DFT results

KTlBr2 (R-3m) / DFT-PBEsol / lowest optical phonon at the zone centre (negative if imaginary) 44.49 cm⁻¹ / mean electronic relative permittivity 3.587 / long-wavelength refractive index (mean over directions) 1.894 / birefringence (extraordinary less ordinary index) -0.057
Ta2Co (I4/mcm) / DFT (r2SCAN) / states at the Fermi level per eV per atom of its element (Ta 5d) 0.77 / states at the Fermi level per eV per atom of its element (Co 3d) 0.53
Ag3GeF6 (Pnnm) / DFT (r2SCAN) / interband ε2 (0.5 eV) 0.07 / interband ε2 (0.75 eV) 0.02 / interband ε2 (1 eV) 0.01 / interband ε2 (1.25 eV) 0.00 / interband ε2 (1.5 eV) 0.00 / interband ε2 (2 eV) 0.21
Rb2PoCl6 (Fm-3m) / DFT (LDA) / lowest optical phonon at the zone centre (negative if imaginary) -35.53 cm⁻¹
Sr2NiTeO6 (I4/m) / r2SCAN+U / volume 12 Å³ per atom [expt.: Sr2NiTeO6 (C2/m): volume = 12.34 Å³/atom (diffraction)]
CaCu5-type ThIr5(10-10) on tetragonal MgAs4(101) / r2SCAN+rVV10 / shortest distance across 2.36 Å / interface dipole 1.00 eV
trigonal GeO2(10-10)/tetragonal AgInSe2(101) interface / r2SCAN+rVV10 with HSE06 band edges / valence offset (film less substrate) -2.96 eV / conduction offset (film less substrate) 1.59 eV
FeAl6 (Cmcm) / DFT (r2SCAN) / shear modulus 66.9 GPa / Young's modulus 169 GPa / Poisson ratio 0.26 / density 3.52 g/cm³ / hydrostatic bulk modulus 118 GPa / universal anisotropy index 0.42 [expt.: density = 3.45 g/cm³ (orthorhombic)]
CaPdO3 (Imma) / DFT (r2SCAN) / electron density of states mass 2.2 m_e / effective density of conduction states at 300 K 8.1e+19 per cm³ / distance to the next conduction band 0.09 eV / hole mass 1.8 m_e / hole density of states mass 2.1 m_e / effective density of valence states at 300 K 7.8e+19 per cm³
amorphous Se0.7As0.16Ge0.14 / DFT (r2SCAN) (remark: a learned potential made the glass) / static dielectric constant 9.348
La2AgAuO4 (P2), 2/2 SL / SG4 / volume 18 Å³ per atom
NiAs-type SnCu (P63/mmc), +2% (0001) biaxial strain / rev-vdW-DF2 / lowest optical phonon at the zone centre (negative if imaginary) 100.5 cm⁻¹